Calculated properties

- Yb(OH)2Cl (P21/m): r²SCAN+rVV10 and HSE06 high-frequency dielectric constant 3.29, vibrational part of the static dielectric constant 6.87, refractive index n 1.81, double refraction 0.073, R (below E<sub>g</sub>) 0.084, α<sub>e</sub> 7.00 Å³ per formula unit
- CoP<sub>2</sub>F<sub>12</sub> (P-1, No. 2): HSE06 high-frequency dielectric constant 2.03, refractive index n 1.42, double refraction 0.012, R (below E<sub>g</sub>) 0.030, α<sub>e</sub> 9.98 Å³ per formula unit
- NiZnLa<sub>2</sub>O<sub>6</sub> (R-3, No. 148): HSE06 high-frequency dielectric constant 6.53, refractive index n 2.56, double refraction 0.028, R (below E<sub>g</sub>) 0.192, α<sub>e</sub> 17.8 Å³ per formula unit
- tristrontium uranate (Sr<sub>3</sub>UO<sub>6</sub>) (P2<sub>1</sub>/c, No. 14): HSE06 high-frequency dielectric constant 3.54, refractive index n 1.88, double refraction 0.031, R (below E<sub>g</sub>) 0.094, α<sub>e</sub> 17.7 Å³ per formula unit
- Tl2AgI3 (R-3): r²SCAN and r²SCAN+rVV10 high-frequency dielectric constant 6.30, vibrational part of the static dielectric constant 12.9, refractive index n 2.51, double refraction 0.031, R (below E<sub>g</sub>) 0.185, α<sub>e</sub> 31.4 Å³ per formula unit
- LiNbO3 (C2/c): HSE06 high-frequency dielectric constant 3.77, refractive index n 1.94, double refraction 0.361, R (below E<sub>g</sub>) 0.103, α<sub>e</sub> 6.89 Å³ per formula unit [experimental value: LiNbO3 (R3c): electronic permittivity = 4.5 (single crystal, at 1060 nm, square of refractive index at 1.06 um), refractive index = 2.15 (at 1300 nm), size of the birefringence = 0.09 (single crystal, at 589 nm)]
- calcium carbide (CaC<sub>2</sub>) (Immm, No. 71): r²SCAN high-frequency dielectric constant 3.65, vibrational part of the static dielectric constant 5.18, refractive index n 1.91, double refraction 0.252, R (below E<sub>g</sub>) 0.098, α<sub>e</sub> 5.50 Å³ per formula unit [experimental value: CaC2 (orthorhombic): size of the birefringence = 0.05; CaC2 (phase not stated): refractive index = 1.75 (at 589 nm, tetragonal form)]
- CaBi2O4 (C2/c): r²SCAN high-frequency dielectric constant 4.51, vibrational part of the static dielectric constant 11.4, refractive index n 2.12, double refraction 0.166, R (below E<sub>g</sub>) 0.129, α<sub>e</sub> 15.9 Å³ per formula unit
- SnCoCuS<sub>4</sub> (Imma, No. 74): r²SCAN high-frequency dielectric constant 12.1, vibrational part of the static dielectric constant 2.79, refractive index n 3.48, double refraction 0.020, R (below E<sub>g</sub>) 0.307, α<sub>e</sub> 23.5 Å³ per formula unit
- MoTaCa<sub>2</sub>O<sub>6</sub> (P2<sub>1</sub>/m, No. 11): HSE06, on the structure from r²SCAN+U high-frequency dielectric constant 5.00
- chalcopyrite copper aluminum disulfide: r²SCAN high-frequency dielectric constant 6.00, vibrational part of the static dielectric constant 1.92, refractive index n 2.45, double refraction 0.021, R (below E<sub>g</sub>) 0.177, α<sub>e</sub> 11.0 Å³ per formula unit [experimental value: refractive index = 2.4 (chalcopyrite)]
- MnInAlF6 (P312): r²SCAN+U and HSE06 high-frequency dielectric constant 2.33, vibrational part of the static dielectric constant 10.5, refractive index n 1.53, double refraction 0.005, R (below E<sub>g</sub>) 0.043, α<sub>e</sub> 10.6 Å³ per formula unit
- NiNaRb<sub>2</sub>F<sub>6</sub> (I4/mmm, No. 139): r²SCAN+U and HSE06 (remark: has imaginary modes) high-frequency dielectric constant 2.27, refractive index n 1.51, double refraction 0.025, R (below E<sub>g</sub>) 0.041, α<sub>e</sub> 10.2 Å³ per formula unit, frequency of the highest polar LO mode 653 cm^-1
- double perovskite WMnCa<sub>2</sub>O<sub>6</sub>: HSE06 high-frequency dielectric constant 4.39, refractive index n 2.09, double refraction 0.030, R (below E<sub>g</sub>) 0.125, α<sub>e</sub> 15.2 Å³ per formula unit
- Ca<sub>3</sub>Mg<sub>2</sub>FeC<sub>6</sub>O<sub>18</sub> (P-1, No. 2): HSE06 high-frequency dielectric constant 2.67, refractive index n 1.64, double refraction 0.178, R (below E<sub>g</sub>) 0.058, α<sub>e</sub> 27.6 Å³ per formula unit
- half-Heusler TaCoSn (F-43m): HSE06 high-frequency dielectric constant 18.1, refractive index n 4.26, double refraction 0.000, R (below E<sub>g</sub>) 0.384, α<sub>e</sub> 10.5 Å³ per formula unit
- Sb<sub>2</sub>Se<sub>2</sub>S (R3m, No. 160): r²SCAN and r²SCAN+rVV10 high-frequency dielectric constant 19.8, vibrational part of the static dielectric constant 143, refractive index n 4.45, double refraction 1.324, R (below E<sub>g</sub>) 0.400, α<sub>e</sub> 27.0 Å³ per formula unit
- MoSnScO<sub>6</sub> (P4<sub>2</sub>nm, No. 102): PBEsol+U high-frequency dielectric constant 5.79, vibrational part of the static dielectric constant 27.3, refractive index n 2.41, double refraction 0.124, R (below E<sub>g</sub>) 0.170, α<sub>e</sub> 15.5 Å³ per formula unit
- CdSO4·H2O (P21/c): r²SCAN high-frequency dielectric constant 2.68, vibrational part of the static dielectric constant 4.34, refractive index n 1.64, double refraction 0.062, R (below E<sub>g</sub>) 0.058, α<sub>e</sub> 8.39 Å³ per formula unit [experimental value: refractive index = 1.642 (powder, at 589 nm, greatest principal value, grain immersion in white light)]
- Nb<sub>3</sub>ZrO<sub>6</sub> (R-3, No. 148): r²SCAN high-frequency dielectric constant 6.37, vibrational part of the static dielectric constant 7.71, refractive index n 2.52, double refraction 0.030, R (below E<sub>g</sub>) 0.187, α<sub>e</sub> 21.5 Å³ per formula unit
- DyCo(CN)<sub>6</sub>·4H<sub>2</sub>O (Cmcm, No. 63): HSE06 high-frequency dielectric constant 2.60, refractive index n 1.61, double refraction 0.013, R (below E<sub>g</sub>) 0.055, α<sub>e</sub> 25.1 Å³ per formula unit
- Si<sub>2</sub>TeSe<sub>3</sub> (Cm, No. 8): r²SCAN and r²SCAN+rVV10 high-frequency dielectric constant 5.28, vibrational part of the static dielectric constant 1.27, refractive index n 2.30, double refraction 0.528, R (below E<sub>g</sub>) 0.155, α<sub>e</sub> 25.3 Å³ per formula unit
- Sr<sub>3</sub>BaTe<sub>4</sub> (Pm-3m, No. 221): r²SCAN and r²SCAN+rVV10 high-frequency dielectric constant 5.38, vibrational part of the static dielectric constant 5.45, refractive index n 2.32, double refraction 0.000, R (below E<sub>g</sub>) 0.158, α<sub>e</sub> 43.9 Å³ per formula unit
- NbTi<sub>2</sub>FeO<sub>8</sub> (Amm2, No. 38): PBEsol+U, on the structure from r²SCAN+U high-frequency dielectric constant 7.64